{"formula": "Cr₄Ge₂CN", "sg": "P3̄m1, trigonal", "xc": "r2SCAN", "relative change in magnetic moment per unit volumetric strain, (dM/M)/(dV/V)": 1.30, "inverse volume compressibility [GPa]": 155}
{"formula": "LaYCo2Si2", "sg": "P4mm", "xc": "r2SCAN", "relative change in magnetic moment per unit volumetric strain, (dM/M)/(dV/V)": 1.06, "inverse volume compressibility [GPa]": 66.1}
{"formula": "Sc₂MnPtC", "sg": "P4/mmm, tetragonal", "xc": "r2SCAN", "relative change in magnetic moment per unit volumetric strain, (dM/M)/(dV/V)": 0.80, "inverse volume compressibility [GPa]": 133}
{"formula": "MnRh₂Cu", "sg": "P4/mmm, tetragonal", "xc": "r2SCAN", "relative change in magnetic moment per unit volumetric strain, (dM/M)/(dV/V)": 0.83, "inverse volume compressibility [GPa]": 189}
{"formula": "Ti3Mn2Ir", "sg": "P4/mmm", "xc": "r2SCAN", "relative change in magnetic moment per unit volumetric strain, (dM/M)/(dV/V)": 8.73, "inverse volume compressibility [GPa]": 171}
{"formula": "Zr₂Ti₃In₃", "sg": "Immm, orthorhombic", "xc": "r2SCAN", "relative change in magnetic moment per unit volumetric strain, (dM/M)/(dV/V)": 1.41, "inverse volume compressibility [GPa]": 97.1}
{"formula": "Ba6PdPt", "sg": "P-31c", "xc": "r2SCAN", "relative change in magnetic moment per unit volumetric strain, (dM/M)/(dV/V)": -0.50, "inverse volume compressibility [GPa]": 13.9}
{"formula": "Ba₂MgRh₄Sb₃", "sg": "P4̄m2, tetragonal", "xc": "r2SCAN", "relative change in magnetic moment per unit volumetric strain, (dM/M)/(dV/V)": 3.77, "inverse volume compressibility [GPa]": 89.5}
{"formula": "CeIn₃", "sg": "Pm3̄m, cubic", "xc": "r2SCAN", "relative change in magnetic moment per unit volumetric strain, (dM/M)/(dV/V)": 1.11, "inverse volume compressibility [GPa]": 56.4, "observed": "bulk modulus = 67 GPa (cubic)"}
{"formula": "CrRh₆Ga", "sg": "P4/mmm, tetragonal", "xc": "r2SCAN", "relative change in magnetic moment per unit volumetric strain, (dM/M)/(dV/V)": 2.80, "inverse volume compressibility [GPa]": 238}
{"formula": "cubic SrVO₃", "sg": "Pm3̄m, cubic", "xc": "r²SCAN+U", "relative change in magnetic moment per unit volumetric strain, (dM/M)/(dV/V)": 0.94, "inverse volume compressibility [GPa]": 196}
{"formula": "Sc₂AgAl₃", "sg": "Fmmm, orthorhombic", "xc": "r2SCAN", "relative change in magnetic moment per unit volumetric strain, (dM/M)/(dV/V)": -1.13, "inverse volume compressibility [GPa]": 87.1}